BrOY (P4/nmm) by r2SCAN meta-GGA (remark: without LO-TO splitting) -> highest zone-center phonon 542 cm-1
BaMg2Sb2 (P-3m1) by GGA-PBEsol (remark: without LO-TO splitting) -> highest zone-center phonon 237 cm-1
F₆LiP (R3̄) by PET-OMAD-S (machine-learned potential) (remark: without LO-TO splitting) -> highest zone-center phonon 803 cm-1
LuAlF6 (Pca21) by r2SCAN meta-GGA (remark: without LO-TO splitting) -> highest zone-center phonon 808 cm-1
C₄MoRuW₂ (Pmm2) by SevenNet-0 (machine-learned potential) (remark: without LO-TO splitting) -> highest zone-center phonon 676 cm-1
zinc-blende BN by PBE+D3(BJ) (remark: without LO-TO splitting) -> highest zone-center phonon 1047 cm-1 [measured: highest zone-centre phonon = 1056 cm⁻¹ (zinc blende (cubic), Raman scattering)]
BeTe (F4̄3m), under biaxial strain of +2.25% in the (001) plane by GGA-PBEsol (remark: without LO-TO splitting) -> highest zone-center phonon 455 cm-1 [measured: BeTe (F-43m): highest zone-centre phonon = 461 cm⁻¹ (film, Raman scattering)]
AlRhRuTa (P4mm) by GGA-PBEsol (remark: without LO-TO splitting) -> highest zone-center phonon 341 cm-1
PdCu2Sn (P-6m2) by r2SCAN meta-GGA (remark: without LO-TO splitting) -> highest zone-center phonon 272 cm-1
BeC₂N₄Na₂ (Pn3̄m) by GGA-PBEsol (remark: without LO-TO splitting) -> highest zone-center phonon 2267 cm-1
ordered Mg₀.₅Zn₀.₅O (R3̄m), uniaxial [11̄00] strain of +1.6% by GGA-PBEsol (remark: without LO-TO splitting) -> highest zone-center phonon 531 cm-1
AsLi₂Na (Fm3̄m) by GGA-PBEsol (remark: without LO-TO splitting) -> highest zone-center phonon 328 cm-1